According to DFT-r2SCAN, GdCu2Si2 (No. 139) has an incompressibility of 123 GPa.

At the DFT-r2SCAN level, EuPdZn (No. 62) shows a magnetization M of 2.37 μB per atom.

According to r2SCAN+rVV10, Ba2InGaN (No. 11) has a single-crystal elastic constant C11 of 74.7 GPa, a single-crystal elastic constant C12 of 22.2 GPa, a single-crystal elastic constant C13 of 26.3 GPa, a single-crystal elastic constant C22 of 58.5 GPa, a single-crystal elastic constant C23 of 30.3 GPa and a single-crystal elastic constant C33 of 47.1 GPa.

At the DFT-r2SCAN level, tetragonal tungstia(100) surface (No. 130) (a half layer of WO termination above O) shows an energy of filled surface states above the top of the valence band of 0.13 eV and a direction-averaged surface stress (tensile positive) of 0.7 N/m.

According to r2SCAN+U, CsVF5 (No. 15) has an average partial charge on cesium by Bader partitioning of 0.96 e, an average partial charge on vanadium by Bader partitioning of 2.45 e and an average partial charge on fluorine by Bader partitioning of -0.68 e.

According to r2SCAN+rVV10, La3ScS6 (R-3) has a theoretical bandgap of 2.82 eV.

At the r2SCAN+rVV10 with HSE06 band edges level, Pbcm CaNb2O4(100) on F-43m GaAs(110) shows a barrier height for holes going from CaNb2O4 to GaAs of 0.63 eV and a barrier height for electrons going from GaAs to CaNb2O4 of 1.42 eV.

At the DFT-r2SCAN level, SmTiGe (No. 129) shows an incompressibility of 84 GPa.

According to DFT-r2SCAN, lanthanum(III) phosphate (No. 88) has a cell volume per atom of 12.4 Å³ per atom. In the lab, LaPO4 (P21/c) shows a volume of 12.74 Å³/atom (diffraction).

At the evGW0 level, Zn2Al2S5 (No. 4) shows a theoretical bandgap of 5.03 eV.

According to DFT-HSE06, Bi2ZnFeO6 (No. 99) has a theoretical minimum direct band gap of 0.18 eV.

At the r2SCAN+rVV10 level, Ba2SbS3 (No. 71) shows an incompressibility of 46 GPa.

At the DFT-r2SCAN level, Zr6CuBi2 (No. 189) shows a maximum phonon frequency of 252 1/cm, a mean phonon frequency of 141 1/cm, a θ_D (from mean phonon frequency) of 270 K, a largest gap in the phonon spectrum of 6 1/cm, a vibrational energy at 0 K of 26.1 meV per atom and a specific isochoric heat capacity c_v at T = 298 K of 0.209 J/g·K.

At the r2SCAN+rVV10 level, ordered Ba0.5Sr0.5S (No. 129) shows an energy above the hull (EAH) of 25 meV per atom, an E_coh of 5.03 eV atom⁻¹ and a crystallographic density D_x of 3.99 g/cm3.

According to DFT-r2SCAN, Fe substituting for S in InS (Pnnm) (1 in 16) has a substitution energy of 3.96 eV.

According to DFT-HSE06, Nb_Zr in amorphous ZrO2 (mean over sites) (remark: this method failed its lab check; a learned potential made the glass) has an effective on-site correlation energy U at charge 0 of 0.73 eV.